Compound	Symmetry	Case	Method	Result	expt.
H2SeO4	P2_12_12_1	-	r²SCAN+rVV10	vib. entropy (100 K) 38.5 J/(mol K); vib. entropy (200 K) 81.2 J/(mol K); vib. entropy (298 K) 116.2 J/(mol K); vib. entropy (600 K) 198.8 J/(mol K); vib. entropy (1000 K) 272.3 J/(mol K)	-
TiN	-	-	r²SCAN with the coupling to phonons	Sommerfeld constant γ from r2SCAN 3.36 mJ/(mol K²)	Sommerfeld coefficient 2.5 mJ/(mol K²) (low-temperature specific heat)
MgZr2Rh	P4mm	+0.5% uniaxial strain along [110]	PBEsol+DMFT	electronic specific heat coefficient 4.228 mJ/(mol K²)	-
CoAs	Pnma	-	DFT-r2SCAN	energy above the hull (EAH) 17 meV atom⁻¹; cohesive energy of the solid 3.99 eV/atom; density of states at the Fermi level 0.35 per eV per atom; band-structure Sommerfeld coefficient γ_band 1.66 mJ/(mol K²); density 8.42 g/cm³	Sommerfeld coefficient 6.84 mJ/(mol K²) (from 4.5 to 7 K, from the heat capacity, on a single crystal), density 8.22 g/cm³ (300 K)